Computed values

| crystal | space group | case | theory | remark | computed electronic band gap [eV] | experiment |
|---|---|---|---|---|---|---|
| Na4OBr2 | I4/mmm | - | r2SCAN | - | 2.65 | - |
| CdP4O11 | P-1 | - | HSE06 | - | 6.47 | - |
| Li2SrZrCl8 (lithium strontium zirconium chloride) | P-1 | - | r2SCAN+rVV10 | - | 3.50 | - |
| K2AgCdCl5 (potassium silver cadmium chloride) | Cmc2_1 | - | HSE06 | - | 3.67 | - |
| GeSi3 | R3m | +1.6% biaxial strain in the (0001) plane, other dimensions held | GLLB-SC | - | 0.94 | - |
| Ca-Cu-Sn compound CaCu2Sn2 | P4/nmm | - | HSE06 | - | 0.00 | - |
| Hf-V-Rh compound HfV2Rh9 | P-3m1 | - | optPBE-vdW | - | 0.00 | - |
| Y4CoCuS2 | Amm2 | -3% biaxial strain in the (001) plane | TM | - | 0.00 | - |
| Na3USn2Te6 (sodium uranium tin telluride) | C2/m | - | HSE06 | HSE06's gap comes out well under the semilocal one, so its electrons may have settled in another state | 0.00 | - |
| Ag8GeS6 | Pna2_1 | - | BEEF-vdW | it relaxed far from the starting structure | 0.68 | band gap 1.39 eV (single crystal, photocurrent quantum yield spectra) |
| Pb3Ge5 (lead germanide) | Amm2 | - | HSEsol+SOC | - | 0.00 | - |
| AgBr | F-43m | - | HSE06 | - | 2.42 | AgBr (Fm-3m): band gap 2.5 eV (powder, UV-vis diffuse reflectance) |